According to r2SCAN+rVV10, CaSe (P6$_{3}$/mmc) has a 4p orbital population per Se atom (occupied states) of 5.4 and an occupied Se 4p band center relative to the valence band maximum of -1.66 eV.
According to r2SCAN+rVV10, orthorhombic Ni$_{2}$Si (001) on an orthorhombic Fe$_{3}$Al$_{2}$Si$_{4}$ (010) substrate has an ideal work of separation of 3.99 J/m^2, a shortest distance across the interface of 2.24 Å and a work function difference (Ni$_{2}$Si minus Fe$_{3}$Al$_{2}$Si$_{4}$) of 0.468 eV.
According to r2SCAN, GdAg$_{2}$Si$_{2}$ (I4/mmm) has a calculated bandgap energy of 0.00 eV.
At the PBEsol level, Li3NbO4 (C2/m) shows a length of lattice vector a of 9.773 Å, a length of lattice vector b of 3.033 Å, a unit-cell edge length c of 5.086 Å, a mass per unit volume of 4.007 g cm⁻³, an average nearest-neighbour interatomic distance of 1.985 Å and a mean interatomic distance between niobium and its 6 nearest neighbouring atoms of 1.993 Å.
At the r2SCAN with HSE06 band edges level, a F$_\text{O}$ center in CaTa$_{2}$O(P$_{4}$O$_{13}$)(P$_{2}$O$_{7}$) (C2/m) (Wyckoff position 4i (0.28, 0, 0.46)) (remark: further charges may be stable; Its formation energy is below zero at every Fermi level, so either the crystal takes up this defect in bulk, or a competing phase that would limit it isn't listed) shows a number of unpaired spins in charge state +1 of 0.00 and a number of unpaired spins in charge state 0 of 1.
According to r2SCAN+rVV10 shifted to the HSE06 gap, C4H16N2O8S2Zn (C2/m) has a 589 nm refractive index for polarization 14° off the c-axis of 1.54, a refractive index for 589 nm light polarised parallel to the b-axis of 1.55 and an index of refraction at 589 nm along a principal axis tilted 43° from a of 1.55.
According to r2SCAN, VPd$_{2}$Pt$_{5}$ (Pbam) has a plasma frequency of 3.60 eV, an rms electron group velocity at E$_{F}$ of 2.81 ×10⁵ m/s, a ρ$_{0λ}$ product of 12.5 ×10⁻¹⁶ Ω m², an ω$_{p}$,min of 2.93 eV, a maximum plasma frequency of 4.56 eV and a resistivity scaling figure of merit ρλ for the best axis of 8.83 ×10⁻¹⁶ Ω m².
At the r2SCAN level, Fe$_{2}$RhGa (F$\bar{4}$3m) shows a net magnetic moment μ of 1.40 μ_B/atom.
At the r2SCAN level, HfZr$_{7}$ (Immm) shows a G-modulus of 46.7 GPa, a Young's modulus of 121 GPa, a negative ratio of transverse to axial strain of 0.29, a mass per unit volume of 7.34 g cm⁻³, a bulk modulus of 95.9 GPa and a universal anisotropic index of 0.29.
According to r2SCAN, YMgZn (P63/mmc) has a g(E$_{F}$) of 0.58 per eV per atom.
At the HSE06 level, Rb$_{2}$IrTe$_{3}$O$_{12}$ (C2/m) shows a calculated bandgap energy of 1.36 eV.
According to r2SCAN, GaSi (F$\bar{4}$3m) has a ΔH$_{f}$ of 0.32 eV/atom.
According to r2SCAN, CuZr$_{2}$S$_{4}$ (Fd$\bar{3}$m) has a g(E$_{F}$) of 0.40 per eV per atom.
According to r2SCAN, BaMg6Au4 (P-6m2) has a bulk modulus B$_{0}$ of 62 GPa.
According to r2SCAN, Co$_{3}$Pt$_{13}$ (Amm2) has a magnitude of the spin contribution to the cobalt magnetic moment in the presence of SOC of 2.31 μB and a net spin magnetic moment including spin–orbit interaction of 10.60 μB per formula unit.
At the r2SCAN+rVV10 level, BaSrAs$_{2}$ (P$\bar{6}$2m) (remark: without LO-TO splitting) shows a highest Γ-point phonon frequency of 262 cm^-1.
At the r2SCAN level, LaY3Sc4O12 (Pm) (remark: signs depend on the cell's orientation) shows a piezoelectric modulus e$_{11}$ of -0.26 C/m², a piezoelectric modulus e$_{12}$ of -0.06 C/m², a piezoelectric modulus e$_{13}$ of 0.06 C/m², a piezoelectric modulus e$_{15}$ of 0.19 C/m², a piezoelectric modulus e$_{24}$ of 0.26 C/m² and a piezoelectric modulus e$_{26}$ of -0.30 C/m².
At the r2SCAN+rVV10 level, La4SbSe3 (I4/mmm) shows a bulk modulus B$_{0}$ of 70 GPa.
According to r2SCAN, Zr$_{3}$PdPt$_{2}$ZnIn$_{2}$ (Amm2) has a ΔH$_{f}$ of -0.86 eV/atom.
According to r2SCAN, Ca$_{3}$Zn$_{8}$Al$_{3}$ (Immm) has an average Bader charge of Ca of 1.36 e, an average Bader charge of Zn of -0.62 e and an average Bader charge of Al of 0.30 e.
At the the study of a defect in HSE06 (with r2SCAN+rVV10's lattice and size correction) level, a Bi$_\text{i}$ center in NdSb$_{3}$Se$_{6}$ (P2$_{1}$/m) (remark: 4f levels left out) shows a donor level below the CBM (HSE06) of 0.42 eV and a HSE06 acceptor ionisation energy of the defect, measured from the top of the valence band of 0.72 eV.
According to r2SCAN, CaLaPd5As2 (P4/mmm) has a 11 component of the elastic stiffness tensor in Voigt notation of 152 GPa, a 12 component of the elastic stiffness tensor in Voigt notation of 64.2 GPa, a 13 component of the elastic stiffness tensor in Voigt notation of 97.0 GPa, a 33 component of the elastic stiffness tensor in Voigt notation of 142 GPa, a 44 component of the elastic stiffness tensor in Voigt notation of 43.3 GPa and a 66 component of the elastic stiffness tensor in Voigt notation of 29.7 GPa.
According to r2SCAN with HSE06's shift, melt-quenched amorphous IGTO (In:Ga:Sn = 61:26:13) (remark: a learned potential made the glass) has an optical constant n at 633 nm of 2.070.
At the PET-OMAD-S (machine-learned potential) level, NbRh$_{2}$Zn (I4/mmm) shows an elastic stiffness constant C$_{44}$ of 106.3 GPa, an isotropic Poisson ratio (VRH) of 0.331, a speed of sound (longitudinal, polycrystalline) of 5.522 km s⁻¹, a transverse sound velocity v$_{t}$ of the polycrystalline aggregate of 2.774 km s⁻¹ and a Debye temperature from elastic wave velocities of 381.4 K.
At the an estimate of Ce³⁺'s light (PBEsol ΔSCF and a learned potential's force constants) level, Y2BeAlBO7 (P21) shows an estimated Stokes shift of the Ce³⁺ emission of 0.17 eV and an estimated spectral width of each of the two luminescence bands of trivalent cerium at 300 K of 179 meV.
At the r2SCAN level, Cs$_{2}$Rb$_{3}$PuO$_{6}$ (C2/m) shows an effective valence band density of states (300 K) of 2.9e+20 cm⁻³, a spacing between the uppermost valence band and the next one of like spin of 0.00 eV and an energy separation between the spin-up and spin-down valence-band maxima of 0.03 eV.
According to HSE06, a nearest-neighbor Ti$_\text{Al}$–La$_\text{Al}$ pair in α-Al$_{2}$O$_{3}$ (R$\bar{3}$c) has a (3+/2+) charge transition level above the VBM of 0.07 eV, a (3+/2+) charge transition level below the CBM of 8.03 eV, a (2+/1+) charge transition level above the VBM of 0.46 eV, a (2+/1+) charge transition level below the CBM of 7.65 eV, a (1+/0) charge transition level above the VBM of 4.25 eV and a (1+/0) charge transition level below the CBM of 3.85 eV.
According to r2SCAN, Y$_{4}$ZnSe$_{3}$ (Pm$\bar{3}$m) has an imaginary part of the interband dielectric function at 3 eV of 5.9 and an imaginary part of the interband dielectric function at 5 eV of 6.8.
According to r2SCAN, BiPtInO$_{6}$ (P4$_{2}$nm) has an average QTAIM atomic volume of Bi of 13.3 Å3, an average QTAIM atomic volume of Pt of 12.5 Å3, an average QTAIM atomic volume of In of 11.4 Å3 and an average QTAIM atomic volume of O of 12.6 Å3.
According to r2SCAN with HSE06 band edges, N vacancy in Mg4P6N12S (I-43m) has a (3+/1+) charge transition level above the VBM of 0.57 eV, a (3+/1+) charge transition level below the CBM of 5.78 eV, a (1+/0) charge transition level above the VBM of 3.14 eV, a (1+/0) charge transition level below the CBM of 3.21 eV, a (0/1-) charge transition level above the VBM of 3.35 eV and a (0/1-) charge transition level below the CBM of 3.00 eV.
At the r2SCAN level, BaCu$_{3}$In$_{3}$ (Pmmn) shows a Ba-site V$_{zz}$ of -1.01 ×10²¹ V/m², an EFG asymmetry (Ba) of 0.09, a Ba quadrupolar coupling constant C$_{Q}$ (absolute value) of 5.77 MHz and a maximum barium nuclear quadrupole resonance (NQR) frequency of 2.89 MHz.
At the r2SCAN level, Pd$_{4}$Pt$_{3}$Sn (C2/m) shows a 46 component of the elastic stiffness tensor in Voigt notation of 1.8 GPa.